Computed values

Compound; Symmetry; Method; Remark; Result; lab value
Cu2FeIrO4; P-3m1, no. 164; hybrid DFT (HSE06); -; "calculated direct band gap 1.58 eV; calculated band gap with SOC 1.43 eV"; -
dipotassium magnesium dicarbonate; R-3m, no. 166; hybrid DFT (HSE06); -; "calculated direct band gap 6.18 eV; calculated band gap with SOC 6.18 eV"; -
KCaAsO4·8H2O; Amm2, no. 38; hybrid DFT (HSE06); -; "calculated direct band gap 6.55 eV; calculated band gap with SOC 6.38 eV"; -
huntite-type lanthanum ferroborate; -; hybrid DFT (HSE06); -; calculated direct band gap 3.71 eV; -
NbVO4; C2221, no. 20; hybrid DFT (HSE06); -; calculated direct band gap 1.11 eV; -
cristobalite-type phosphoryl nitride; I212121, no. 24; hybrid DFT (HSE06); -; "calculated direct band gap 7.22 eV; theoretical density 2.67 g/cm3; energy relative to the most stable decomposition products -55 meV atom⁻¹"; -
CsTi2SbO6; P-3, no. 147; DFT (r2SCAN); -; calculated direct band gap 3.17 eV; -
RaFe2P2; I4/mmm, no. 139; hybrid DFT (HSE06); -; calculated direct band gap 0.41 eV; -
Ga2SbP; I-42d; hybrid DFT (HSE06); -; "calculated direct band gap 1.58 eV; calculated band gap with SOC 1.46 eV; theoretical density 5.01 g/cm3; energy relative to the most stable decomposition products 39 meV atom⁻¹"; -
KBaHgBi; F-43m, no. 216; hybrid DFT (HSE06); -; "calculated direct band gap 1.34 eV; calculated band gap with SOC 0.74 eV; calculated smallest direct gap including spin–orbit coupling (SOC) 0.76 eV"; -
sodium hydrazinidoborane; P21/c, no. 14; hybrid DFT (HSE06); -; "calculated direct band gap 5.86 eV; calculated band gap with SOC 5.84 eV"; -
BaIn2Te2Se2; Cccm; hybrid DFT (HSE06); -; "calculated direct band gap 2.45 eV; calculated band gap with SOC 2.14 eV; calculated smallest direct gap including spin–orbit coupling (SOC) 2.37 eV"; -
Sr2Mg2Sb2Te; R-3m, no. 166; hybrid DFT (HSE06); -; "calculated direct band gap 2.41 eV; calculated band gap with SOC 1.44 eV"; -
CsNaHfBr6; P-31c, no. 163; hybrid DFT (HSE06); -; "calculated direct band gap 4.72 eV; calculated band gap with SOC 4.56 eV; calculated smallest direct gap including spin–orbit coupling (SOC) 4.56 eV"; -
Co5(TeO3)4Br2; C2/c, no. 15; hybrid DFT (HSE06); -; "calculated direct band gap 3.94 eV; calculated band gap with SOC 3.92 eV"; -
BaSCl; Immm, no. 71; hybrid DFT (HSE06); -; "calculated direct band gap 3.43 eV; calculated band gap with SOC 3.42 eV"; -
Cs3Na3CdCl8; R-3m, no. 166; hybrid DFT (HSE06); -; "calculated direct band gap 5.40 eV; calculated band gap with SOC 5.35 eV"; -
TlDyP2Se6; P21, no. 4; hybrid DFT (HSE06); 4f levels left out; "calculated direct band gap 2.34 eV; calculated band gap with SOC 2.03 eV; calculated smallest direct gap including spin–orbit coupling (SOC) 2.32 eV"; band gap 2.03 eV (powder, diffuse reflectance)
BeMnSe2; I-42d; hybrid DFT (HSE06); -; calculated direct band gap 3.51 eV; -
CsPaSe3; Pm-3m, no. 221; hybrid DFT (HSE06); -; "calculated direct band gap 1.58 eV; calculated band gap with SOC 1.25 eV; calculated smallest direct gap including spin–orbit coupling (SOC) 1.25 eV"; -
K2SrTh2Mo6O24; P-1; hybrid DFT (HSE06); -; "calculated direct band gap 4.03 eV; calculated band gap with SOC 4.01 eV; calculated smallest direct gap including spin–orbit coupling (SOC) 4.01 eV"; -
Rb2CePd3F12; R-3m, no. 166; hybrid DFT (HSE06); -; "calculated direct band gap 3.27 eV; calculated band gap with SOC 3.08 eV"; -
Li2Tl2SeS3; C2, no. 5; hybrid DFT (HSE06); -; "calculated direct band gap 1.96 eV; calculated band gap with SOC 1.93 eV; calculated smallest direct gap including spin–orbit coupling (SOC) 1.93 eV"; -
Fe2GaO2(BO3); Pbam, no. 55; hybrid DFT (HSE06); -; calculated direct band gap 2.89 eV; -